DFT results

Task: estimate the r2SCAN+rVV10 result for IrAsBr2 (P3m1).
Answer: electrons per atom (filled shells, Ir 5d) 8.0, band centre from the valence band top (filled shells, Ir 5d) -1.92 eV, electrons per atom (filled shells, As 4s) 1.6, band centre from the valence band top (filled shells, As 4s) -10.90 eV, electrons per atom (filled shells, As 4p) 3.1 and band centre from the valence band top (filled shells, As 4p) -3.76 eV

Q: What does r²SCAN give for LaYPdAu (Amm2, No. 38)?
A: The resistivity times mean free path along worst axis is 23.3 ×10⁻¹⁶ Ω m².

Task: estimate the r²SCAN result for Ca2Pt3AgZn4 (P-4m2).
Answer: volume 18.7 Å³ per atom

Task: estimate the r²SCAN result for c-BAs.
Answer: vibrational free energy (50 K) 82 meV/atom, vibrational free energy (100 K) 81 meV/atom, vibrational free energy (200 K) 74 meV/atom, vibrational free energy (298 K) 62 meV/atom, vibrational free energy (600 K) -10 meV/atom and vibrational free energy (1000 K) -158 meV/atom

Task: estimate the r2SCAN+rVV10 result for C₇H₈CuIN₂O₂ (P-1, No. 2).
Answer: electron mass (at 30° from [10−1]) 4.1 m_e and electron mass (at 19° from [101]) 8.2 m_e

Q: What does r²SCAN give for LuScO₃ (P6₃cm, No. 185) (T = 600 K)?
A: The median free path (heat carriers) is 27 nm, the median speed (heat carriers) is 3.0 km/s and the median lifetime (heat carriers) is 9.5 ps.

Task: estimate the HSE06 + SOC result for p-type carriers in SrLa₃MgAlO₈ (Amm2, No. 38).
Answer: highest power factor over relaxation time (300 K) 20 ×10¹⁰ W/(m K² s), highest power factor over relaxation time (600 K) 40 ×10¹⁰ W/(m K² s) and highest power factor over relaxation time (900 K) 52 ×10¹⁰ W/(m K² s)

Q: What does r²SCAN give for Co₃Pd₄ (C2/m, No. 12)?
A: The elongation of the equilibrium shape is 1.01, the flatness of the equilibrium shape is 1.01, the mean surface energy of the equilibrium shape is 1.69 J/m², the formation energy of a 5 nm particle is 0.219 eV per atom and the sphericity of the equilibrium shape is 0.93.

Task: estimate the r²SCAN result for Cs₃As₅O₉ (P31m, No. 157).
Answer: refractive indices for light polarised (across c) 1.742 and refractive indices for light polarised (along c) 1.626

Task: estimate the GGA-PBEsol result for α-Mg ((0001)-plane biaxial strain: +2%) (remark: doubtful).
Answer: density of states within about 0.2 eV of the Fermi level 0.392 states/eV per atom

Task: estimate the r2SCAN+rVV10 result for MgAsS₃ (C2/m, No. 12) (T = 300 K).
Answer: cubic forces at classical thermal displacements percent of harmonic 17, four phonon percent of heat carrying phonons scattering 5 and tunnelling percent of conductivity 3

Q: What does r2SCAN+rVV10 with HSE06 band edges give for the InSbS₃(001)/Mg₃P₂O₈(011) interface?
A: The valence offset (film less substrate) is 2.28 eV and the conduction offset (film less substrate) is -2.81 eV.

Task: estimate the HSE result for jalpaite Ag₃CuS₂.
Answer: calculated least direct gap 1.06 eV
In experiments on Ag3CuS2 (I41/amd), the optical gap is 1.05 eV (at room temperature, by diffuse reflectance, on a powder).

Task: estimate the HSE result for K3LiCd2F9 (P-3m1).
Answer: sizes of the largest moments within atomic spheres (Cd) 0.12 μB and sizes of the largest moments within atomic spheres (F) 0.11 μB

Task: estimate the r²SCAN result for BaCa₂MgRh (P4/mmm, No. 123).
Answer: width of hyperbolic range 0.00 eV and mean interband ε2 from 800 to 2500 nm 18

Q: What does r2SCAN+D3(BJ) give for C₁₅H₁₅N₃O₂ (P-1, No. 2) (pressure: 2 GPa)?
A: The hole mass (harmonic mean over directions) is 2.297 m_e.

Q: What does r²SCAN give for Y₃Rh₂Ga (P4/mmm, No. 123)?
A: The mean Bader charge (Y) is 1.58 e, the mean Bader charge (Rh) is -1.72 e and the mean Bader charge (Ga) is -1.30 e.

Q: What does r²SCAN give for RhPtCuAl6 (P4mm)?
A: The lattice constant a is 4.228 Å, the lattice constant c is 8.427 Å, the density is 5.771 g/cm³ and the mean distance to the nearest neighbour is 2.528 Å.

Task: estimate the r²SCAN result for Ti₃Nb₂Rh₂ (I4/mmm, No. 139).
Answer: states at the Fermi level per eV per atom of its element (Ti 3d) 0.71, states at the Fermi level per eV per atom of its element (Nb 4d) 0.69 and states at the Fermi level per eV per atom of its element (Rh 4d) 0.43

Task: estimate the GGA-PBEsol result for Rb₃KBa₄Ti₄Nb₄O₂₄ (R3m, No. 160).
Answer: magnetic moment 0.00 μB per atom

Q: What does r2SCAN+rVV10 give for Cs₂Pd₂UTe₄ (C2/m, No. 12)?
A: The states at the Fermi level is 0.35 per eV per atom.

Q: What does r²SCAN give for CoPdAu (P4/nmm, No. 129)?
A: The unscreened plasma energy of free electrons is 5.89 eV, the least unscreened plasma energy over polarisations is 5.63 eV, the plasmonic quality −ε1/ε2 at 633 nm is 0.70, the sunlight absorbed by an opaque piece is 30 %, the daylight through a 10 nm film is 26 % and the width of hyperbolic range is 0.00 eV.

Q: What does r2SCAN+rVV10 shifted to the HSE06 gap give for SrTeS₃ (Pna2₁, No. 33)?
A: The calculated onset above band gap is 0.08 eV, the onset of direct absorption at 10 per μm is 2.66 eV, the direct absorption at 589 nm is 1.1 per μm and the efficiency of an ideal solar cell 0.5 μm thick by direct absorption is 20.2 %.

Q: What does r²SCAN give for BaRh₂In (P6₃/mmc, No. 194)?
A: The absorption of a small sphere in water (400 to 700 nm) is 17 μm²/μm³ and the absorption of a small sphere in water (700 to 1350 nm) is 6.3 μm²/μm³.